formula	space group	system	experiment	method	average volume per atom [Å³ per atom]
triclinic HgWCl$_4$	P$\bar{1}$, triclinic	-	-	r2SCAN+U+rVV10	24
zircon-type yttrium orthoarsenate	I4$_1$/amd, tetragonal	-	volume 12.40 Å³/atom (diffraction)	DFT-PBE	13
hexagonal YPd$_3$Zn$_2$	P6/mmm, hexagonal	-	-	DFT (r2SCAN)	17
cubic Nb$_3$Al$_2$N	P4$_1$32, cubic	-	-	DFT (r2SCAN)	15
monoclinic BaV$_2$MoO$_8$	C2/m, monoclinic	-	-	r2SCAN+U	16
tetragonal Ba$_2$Au$_4$In$_2$Al	I4/mmm, tetragonal	-	-	DFT (r2SCAN)	26
Sr2Rh3Sb4	Fmmm	-	-	DFT (r2SCAN)	24
B2 RhAl	Pm-3m	-1% biaxial strain in the (110) plane	-	PET-MAD-S 1.6 (machine-learned potential)	13
Y2Ag	I4/mmm	-	-	DFT (r2SCAN)	27
monoclinic CsInSb	C2/m, monoclinic	-	-	r2SCAN+rVV10	37
orthorhombic La$_5$As$_4$Te	Immm, orthorhombic	-	-	r2SCAN+rVV10	30
monoclinic C$_{13}$H$_{17}$ClN$_4$O$_4$	P2$_1$, monoclinic	-	-	r2SCAN+rVV10	9
orthorhombic nickel sulphide (NiS)	Cmcm, orthorhombic	-	NiS (R3m): volume 13.96 Å³/atom (diffraction)	DFT (r2SCAN)	14
triclinic KSiNH$_4$F$_{14}$	P1, triclinic	-	-	DFT (r2SCAN)	13
monoclinic Li$_{32}$Ta$_{31}$WO$_{64}$	Cm, monoclinic	-	-	DFT (r2SCAN)	9
orthorhombic Cr$_2$FeB$_2$	Immm, orthorhombic	-	-	DFT (r2SCAN)	9